{"formula": "Cl6Ga2NaSc", "sg": "P21/c", "xc": "r2SCAN+rVV10", "energy of formation [eV/atom]": -1.7}
{"formula": "Na3Cr3SiSe8", "sg": "R-3m", "xc": "r2SCAN meta-GGA", "largest spin moment within a sphere [μB]": 2.90}
{"formula": "Cr7Te8", "sg": "C2/m", "xc": "HSE06 hybrid DFT", "theoretical gap of one spin [eV]": 1.41}
{"formula": "BaPt3Si", "sg": "P4mm", "xc": "r2SCAN meta-GGA", "interband ε2 (0.5 eV)": 13, "interband ε2 (0.75 eV)": 29, "interband ε2 (1 eV)": 38, "interband ε2 (1.25 eV)": 39, "interband ε2 (1.5 eV)": 35, "interband ε2 (2 eV)": 20}
{"formula": "amorphous Si59Mg28Zr8Y5 oxynitride with 15% N", "xc": "r2SCAN with HSE06's shift", "remark": "a learned potential made the glass", "theoretical Tauc gap [eV]": 4.874, "refractive index at 633 nm": 1.709}
{"formula": "tetragonal perovskite O3PbTi", "case": "+1% biaxial strain parallel to (110)", "xc": "HSE06 hybrid DFT", "theoretical band gap [eV]": 3.1}
{"formula": "CuGdO2", "sg": "R-3m", "xc": "r2SCAN and HSE06", "strongest infrared line [cm-1]": 300, "strongest infrared line's intensity [km/mol]": 1283, "total infrared intensity [km/mol]": 2133, "highest polar longitudinal frequency [cm-1]": 723}
{"formula": "3C-GaP", "case": "(Mg_Ga + V_Ga) complex", "xc": "HSE06 hybrid DFT", "remark": "Mg_Ga–v_Ga(0) can rearrange into a lower defect; Mg_Ga–v_Ga can rearrange into a lower defect; v_Ga can rearrange into a lower defect", "binding energy (positive if they attract) (Fermi level at the valence band's top) [eV]": 0.86, "binding energy (positive if they attract) (between neutral defects) [eV]": 0.86}
{"formula": "MgMoF6", "sg": "C2/m", "xc": "HSE06 hybrid DFT", "theoretical band gap [eV]": 2.3}
{"formula": "AlAsO6V", "sg": "P42nm", "xc": "r2SCAN+U and HSE06", "elastic constant (C11) [GPa]": 353, "elastic constant (C12) [GPa]": 192, "elastic constant (C13) [GPa]": 165, "elastic constant (C33) [GPa]": 535, "elastic constant (C44) [GPa]": 168, "elastic constant (C66) [GPa]": 255}
{"formula": "MgNaSb", "sg": "P4/nmm", "xc": "DFT (PBEsol)", "mean electron mass [m_e]": 0.40}
{"formula": "CaAl0.25Lu1.75O4", "sg": "Pnma", "case": "random solid solution", "xc": "r2SCAN meta-GGA", "mixing energy [meV/atom]": 30.0, "interaction parameter [eV per shared site]": 0.961, "density [g/cm³]": 7.77, "volume above Vegard's law [%]": 0.9}
{"formula": "Br11Na", "sg": "P-1", "xc": "r2SCAN+rVV10 shifted to the HSE06 gap", "refractive index at long wavelengths": 2.36, "electronic permittivity": 5.58, "refractive index at 589 nm": 2.63, "birefringence at long wavelengths": 0.445, "birefringence at 589 nm": 0.538, "Abbe number": 5.6}
{"formula": "C24H26N4O14Zn", "sg": "P-1", "xc": "r2SCAN+rVV10", "hole mass (at 4° from b) [m_e]": 40}
{"formula": "AlIn2Pt2RhZr3", "sg": "Amm2", "xc": "r2SCAN meta-GGA", "nearest neighbours (Rh–Al) [Å]": 2.48, "nearest neighbours (Pt–Al) [Å]": 2.67, "nearest neighbours (Rh–In) [Å]": 2.72, "nearest neighbours (Zr–Pt) [Å]": 2.77}
{"formula": "LiNiAmF6", "sg": "P-31c", "xc": "r2SCAN+U", "site moments (Ni) [μB]": -1.75, "site moments (Am) [μB]": 5.42, "site moments (F) [μB]": -0.03}
{"formula": "hexagonal CdS(0001)A covered by cubic Cr(111)", "xc": "r2SCAN+rVV10", "shortest distance across [Å]": 2.25, "interface dipole [eV]": -0.48}
{"formula": "Ge4S3Se2Sn2Te", "sg": "Cm", "xc": "HSE06 hybrid DFT", "remark": "doubtful: it relaxed to a cell whose proportions differ from the given one's by over 8%", "energy of mixing from SnGe2SeTe2 and SnGe2SeS2 in the P3m1 structure [meV/atom]": 15.71}
{"formula": "Ni5Pt2", "sg": "I4/mmm", "xc": "MEAM (force field)", "elastic constant C44 [GPa]": 105.3, "Poisson's ratio (Hill average)": 0.346, "longitudinal speed of sound in a polycrystal [km/s]": 4.778, "transverse speed of sound in a polycrystal [km/s]": 2.320, "elastic Debye temperature [K]": 336.2}
{"formula": "Mg3BN3", "sg": "P4/mmm", "case": "-2% biaxial strain in the (001) plane", "xc": "r2SCAN meta-GGA", "volume [Å³/atom]": 10, "experiment": "unstrained Mg3BN3 (P63/mmc): volume 12.46 Å³/atom (diffraction)"}
{"formula": "AlGd3S7V", "sg": "P63", "xc": "r2SCAN meta-GGA", "mean phonon frequency (Gd) [cm-1]": 100, "mean phonon frequency (Al) [cm-1]": 341, "mean phonon frequency (V) [cm-1]": 212, "mean phonon frequency (S) [cm-1]": 246}
{"formula": "Al7GaN8", "sg": "Cm", "case": "V_N, Wyck. 4b, frac. coords. 0.15 0.25 0.17", "xc": "DD-RSH-CAM", "zero phonon line (hole capture at charge 0) [eV]": 4.65, "relaxation energy (hole capture at charge 0) [eV]": 0.93, "mean phonon energy (hole capture at charge 0) [meV]": 64, "lower bound on the Huang Rhys factor (hole capture at charge 0)": 14.4, "classical barrier to nonradiative capture (hole capture at charge 0) [eV]": 3.71, "emission peak if radiative (hole capture at charge 0) [eV]": 3.72}
{"formula": "cubic Hf3N4", "sg": "I-43d", "case": "V_N", "xc": "r2SCAN with HSE06 band edges", "remark": "further charges may be stable", "unpaired electrons (charge +3)": 0.00, "unpaired electrons (charge +2)": 1, "unpaired electrons (charge +1)": 0.00}
{"formula": "InLaPtRh", "sg": "P-3m1", "xc": "r2SCAN meta-GGA", "reflectance (450 nm) [%]": 51, "reflectance (550 nm) [%]": 50, "reflectance (633 nm) [%]": 53, "reflectance (650 nm) [%]": 53}